Calculated properties

The (100) face of TeO2 (space group P-1, triclinic) (top layer TeO, then O) was studied in r2SCAN+rVV10, where its outward shift δz of outer Te atoms with respect to mid-slab equals -0.08 angstrom and its outward shift δz of outer O atoms with respect to mid-slab equals 0.20 angstrom.

C5H7BClNO2 (space group Pc) was studied in r2SCAN+rVV10, where its Pugh's ratio B/G equals 1.81, its longitudinal acoustic velocity equals 4.33 km/s, its sound velocity vT (shear mode) equals 2.44 km/s, its average sound speed v_avg equals 2.72 km/s, its Debye temperature equals 376 K and its minimum lattice thermal conductivity equals 1.1 W/m-K.

beta-BeO was studied in Tersoff (force field), where its atomic volume equals 7.9 Å^3/atom. Experimentally, it has a volume of 6.97 Å³/atom (diffraction).

La5Ge3P (space group P63/mcm, hexagonal) was studied in DFT-r2SCAN, where its spectral reflectance R(λ) at 450 nm equals 44 %, its spectral reflectance R(λ) at 550 nm equals 46 %, its spectral reflectance R(λ) at 633 nm equals 44 % and its spectral reflectance R(λ) at 650 nm equals 43 %.

the cesium potassium plutonium oxide Cs4KPu3O12 (space group Immm, orthorhombic) was studied in r2SCAN shifted to the HSE06 gap, where its computed onset energy in excess of the band gap Eg equals 0.14 eV, its lowest photon energy with direct absorption coefficient α_dir ≥ 10 μm⁻¹ equals 2.40 eV, its α at 589 nm (direct transitions only) equals 0.00 per μm and its ideal solar conversion efficiency of a 0.5 micron thick PV cell without phonon-assisted absorption equals 14.9 %.

the thallium palladium chloride TlPdCl6 (space group C2/m, monoclinic) was studied in r2SCAN+rVV10 shifted to the HSE06 gap, where its b-axis refractive index at 589 nm equals 2.61, its index of refraction at 589 nm for light polarized 52° from the c-axis equals 2.91 and its refractive index at 589 nm in a direction 34° from the a axis equals 4.85.

Within DFT (LDA), the thallium indium titanium oxide TlInTi2O7 (space group C2, monoclinic) (remark: doubtful: it includes the strain energy of another functional's geometry) is found to have a ΔEf of -2.47 eV/atom.

Within r2SCAN shifted to the HSE06 gap, the cadmium beryllium selenide CdBeSe2 (space group I-42d, tetragonal) is found to have a n⊥c (λ = 589 nm) of 2.63 and a refractive index at 589 nm for light polarized along c of 2.53.

BAs (space group R-3m, rhombohedral) was studied in DFT-HSE06, where its computed bandgap equals 0.96 eV. Measurements on BAs (zincblende, F-43m) find a band gap of 1.82 eV.

V_Ga in calcium gallium nitride Ca3Ga2N4 (space group C2/c, monoclinic) was studied in DFT-HSE06 (remark: further charges may be stable), where its (3+/2+) CTL above the VBM equals 0.84 eV, its (3+/2+) CTL below the CBM equals 2.34 eV, its (2+/2−) CTL above the VBM equals 0.97 eV, its (2+/2−) CTL below the CBM equals 2.21 eV, its (2−/3−) CTL above the VBM equals 0.98 eV and its (2−/3−) CTL below the CBM equals 2.20 eV.

the scandium palladium antimonide ScPd2Sb (space group Fm-3m, cubic) was studied in r2SCAN+SOC, where its ΔEf equals -0.85 eV/atom.

Within PET-MAD-S 1.6 (machine-learned potential), the Ba-Au-Ga compound BaAuGa (space group Pnma, orthorhombic) is found to have a ΔEf of -0.66 eV/atom.

SnGe3S4 (space group Pm, monoclinic) (at T = 300 K) was studied in r2SCAN+rVV10, where its ω at 50% κph accumulation equals 51 1/cm and its ω at 90% κph accumulation equals 117 1/cm.

Within DFT-r2SCAN, the La-Ag-Ga compound LaAg3Ga2 (space group C2/m, monoclinic) is found to have a spectral reflectance R(λ) at 450 nm of 48 %, a spectral reflectance R(λ) at 550 nm of 59 %, a spectral reflectance R(λ) at 633 nm of 60 % and a spectral reflectance R(λ) at 650 nm of 60 %.

the barium platinum antimonide BaPt2Sb2 (space group C2/m, monoclinic) was studied in r2SCAN+rVV10, where its Sb 5p PDOS per atom integrated over occupied states equals 3.6 and its centroid of the occupied Sb 5p PDOS (EF = 0) equals -3.55 eV.

Within r2SCAN + spin-orbit coupling, electrons in La2ZnO4 (space group Pnma) is found to have a Seebeck coefficient α for a doping density of 1e+18/cm³ at 900 K of -573 uV/K, a Seebeck coefficient α for a doping density of 1e+19/cm³ at 900 K of -376 uV/K, a Seebeck coefficient α for a doping density of 1e+20/cm³ at 900 K of -188 uV/K and a Seebeck coefficient α for a doping density of 1e+21/cm³ at 900 K of -40 uV/K.

Within HSE06 + spin-orbit coupling, electrons in the conduction band of α-CuGaO2 is found to have a maximum S²σ/τ at room temperature of 2.9 ×10¹⁰ W/(m K² s), a maximum S²σ/τ at 600 K of 8.1 ×10¹⁰ W/(m K² s) and a maximum S²σ/τ at 900 K of 15 ×10¹⁰ W/(m K² s).

Within r2SCAN+rVV10 with HSE06 band edges, cubic PbSe(110) with an orthorhombic Y3TaO7(100) overlayer is found to have a valence band step from PbSe to Y3TaO7 of -2.97 eV and a conduction band step from PbSe to Y3TaO7 of 1.78 eV.

Within r2SCAN+U, the manganese aluminum tungsten oxide MnAlW2O8 (space group Pc, monoclinic) is found to have a 46 component of the elastic stiffness tensor in Voigt notation of 4.5 GPa.

BaRhPt (space group Imma) was studied in DFT-r2SCAN, where its shear modulus equals 47.9 GPa, its Young's modulus equals 126 GPa, its Poisson coefficient equals 0.31, its mass density equals 11.7 g/cm3, its bulk modulus under hydrostatic loading equals 113 GPa and its universal anisotropy equals 0.18.

The (0001) face of Mo2Se3S (space group P-6m2, hexagonal) (top layer Se, then Mo, Se and S, from the bulk band edges) was studied in DFT-HSE06, where its VBM depth below vacuum equals 5.45 eV.

Within DFT-r2SCAN, Cu2MnSnSeS3 (space group Cm, monoclinic) is found to have a Curie–Weiss temperature of -59 K.

FrOsF6 (space group R-3) was studied in DFT-r2SCAN, where its abs(m_spin) on Os (SOC) equals 1.37 μB.

Mn_Cd in CdSiP2 (space group I-42d, tetragonal) (1 in every 10 substituted) was studied in DFT-PBEsol, where its substitution energy E_sub equals 0.55 eV.

Ga_Si (site 6 of 8) in GeSi11 (space group Fmm2, orthorhombic) (1 in every 33 substituted) was studied in DFT-r2SCAN, where its unit-cell edge length a equals 3.877 angstrom, its cell length b equals 9.417 angstrom, its unit cell dimension c equals 28.30 angstrom, its average of the 4 shortest interatomic distances from the doping site equals 2.402 angstrom and its lattice volume change on a per-atom basis equals 0.212 %.

Within r2SCAN+rVV10, TiSi2(010) (Cmcm)/tetragonal TiAlN2(001) [rock salt (100)] is found to have an interfacial work of separation of 2.63 J/m², a d_min (film–substrate) of 2.63 angstrom and a junction contact potential of 3.63 eV.

LiPdAl2 (space group Fm-3m) was studied in DFT-r2SCAN, where its pressure shift rate of the highest-frequency vibrational mode equals 5.0 cm-1/GPa, its mode gamma of the highest-energy phonon equals 1.32, its lowest mode Grüneisen parameter γi, excluding modes below 50 cm-1 equals 1.32 and its bulk modulus of elasticity equals 115 GPa.

the Sc-Hf-Zr compound Sc5Hf2Zr5 (space group P-1, triclinic) was studied in DFT-r2SCAN, where its ωp equals 2.14 eV, its √⟨v_F²⟩ equals 1.86 ×10⁵ m/s, its product of electrical resistivity ρ and carrier mean free path λ equals 21.9 ×10⁻¹⁶ Ω m², its lowest plasma frequency ωp equals 1.88 eV, its maximum plasma frequency equals 2.29 eV and its ρλ product along the best axis equals 18.8 ×10⁻¹⁶ Ω m².

Within r2SCAN+rVV10, NiPS4 (space group P-1, triclinic) is found to have a bulk elastic modulus of 17 GPa.

Sn on Se's site in β-SnSe (space group Cmcm) was studied in r2SCAN+rVV10 with HSE06 band edges (remark: By its imaginary polar vibration the perfect crystal would distort at 0 K, and these numbers are for the undistorted form), where its number of unpaired electrons (q = +2) equals 0.00, its number of unpaired electrons (q = 0) equals 0.00, its number of unpaired electrons (q = -1) equals 1 and its number of unpaired electrons (q = -2) equals 0.00.

the W-Zn-Cd-Al compound W3Zn2CdAl6 (space group Fmmm, orthorhombic) was studied in DFT-PBEsol, where its atomic volume equals 15.0 Å^3/atom.

La4InBiO (space group Cmcm) was studied in r2SCAN+rVV10, where its μ_In equals -0.06 μB.